{"formula": "tantalum metal (Ta)", "sg": "Im-3m, No. 229", "case": "-0.5% equibiaxial strain in (001)", "xc": "spline MEAM (force field)", "V/N [Å³ per atom]": 18.3, "measured": "unstrained Ta (Im-3m): volume = 18.06 Å³/atom (diffraction)"}
{"formula": "lanthanum rhodium hydride (LaRh4H6)", "sg": "P-6m2, No. 187", "xc": "r2SCAN meta-GGA", "V/N [Å³ per atom]": 10.0}
{"formula": "TlYO2(NO3)2", "sg": "P2/c, No. 13", "xc": "r²SCAN+rVV10", "V/N [Å³ per atom]": 11.6}
{"formula": "Ba-Ga compound BaGa4", "sg": "I4/mmm, No. 139", "xc": "PET-OMAD-S (machine-learned potential)", "V/N [Å³ per atom]": 21.8, "measured": "volume = 22.48 Å³/atom (diffraction)"}